Calculated properties

Within TM, cubic zirconium carbide is found to have an electronic DOS in a window of about ±0.4 eV centered on the Fermi energy of 0.157 states/eV per atom.
2H-tungsten diselenide (-1% uniaxial strain along [0001]) was studied in rev-vdW-DF2, where its calculated lowest direct bandgap equals 1.498 eV. As measured, unstrained WSe2 (P63/mmc) has a smallest direct gap of 1.62 eV (300 K, piezoreflectance).
Ba2Zn3F10 (C2/m) was studied in r²SCAN (remark: has imaginary modes; without LO-TO splitting), where its highest Γ-point phonon frequency equals 499 cm⁻¹.
Within r2SCAN+U, K2Cu3Ge5O14 (P-1) is found to have a site magnetic moment (max.) of 0.71 μB, a magnetization of 0.00 T and an E(lowest non-FM order) − E(FM) of -2 meV per magnetic atom.
C2H4S2 (Pna21, #33) was studied in HSE06+BSE, where its lowest direct exciton binding energy equals 2.526 eV.
Within vdW-DF-cx, BaLaTe2 (R-3m, #166) (+2% biaxial strain in the (0001) plane, other dimensions held) is found to have an electronic DOS in a window of about ±0.2 eV centered on the Fermi energy of 0.523 states/eV per atom, a mean Fermi velocity ⟨vF⟩ of 5.052 10⁵ m/s, a strain energy of 9.157 meV atom⁻¹ and an average in-plane stress (σxx + σyy)/2 (tensile > 0) of 1.871 GPa.
CuPO4 (P21/c, #14) was studied in HSE06, where its calculated bandgap equals 1.7 eV.
Within r2SCAN+rVV10, Cu2Ge3Te4 (C2/m, #12) is found to have a 3d orbital population per Cu atom (occupied states) of 9.8, an occupied Cu 3d band centre relative to the VBM of -2.63 eV, a 4s orbital population per Ge atom (occupied states) of 1.9, an occupied Ge 4s band centre relative to the VBM of -7.53 eV, a 4p orbital population per Ge atom (occupied states) of 2.1 and a 5s orbital population per Te atom (occupied states) of 1.8.
Within TASK, L12 CrPt3 (Pm-3m) is found to have an electronic DOS in a window of about ±0.4 eV centered on the Fermi energy of 1.089 states/eV per atom, a spin polarization near the Fermi level of 47.39 % and a largest single-site spin moment (m_max) of 3.532 μB. Experiment gives CrPt3 (Pm-3m) an ordered moment of 2.88 μB (for Cr, polarized neutron diffraction).
Within PBEsol, TiV3Ru4 (P4/mmm, #123) is found to have a B0 of 265 GPa.
Within r2SCAN+rVV10, Hf2TiS6 (C2/m, #12) is found to have a stiffness matrix element C44 of 48.1 GPa, a stiffness matrix element C55 of 31.6 GPa, a stiffness matrix element C66 of 24.4 GPa, a stiffness matrix element C15 of 7.0 GPa, a stiffness matrix element C25 of 10.2 GPa and a stiffness matrix element C35 of 38.9 GPa.
Within r2SCAN+rVV10, CaZnBi2 (P4/nmm, #129) is found to have a total DOS at the Fermi energy calculated with SOC of 0.21 per eV per atom.
An Ag_Cu center (6-fold site) in Cu4GaP10 (R3m, #160) (1 in 8) was studied in r2SCAN+rVV10 (remark: doubtful: it includes the strain energy of another functional's geometry), where its substitution energy equals 0.2 eV.
La3Fe2Ge2N3 (I4/mmm) was studied in HSE06, where its calculated bandgap equals 0.0 eV.
Within r²SCAN, a (10-11)-oriented surface of LuMn6Sn6 (P6/mmm, #191) is found to have a work function of 4.4 eV.
Within r2SCAN+rVV10, RbKAgBi (Amm2, #38) is found to have an effective mass of electrons of 0.23 m_0.